PBEsol ΔSCF, scaled to measurement predicts that Ba2LuSi2O2Se4F3 in P4/mmm has a predicted lowest Ce³⁺ 4f → 5d excitation energy of 2.69 eV.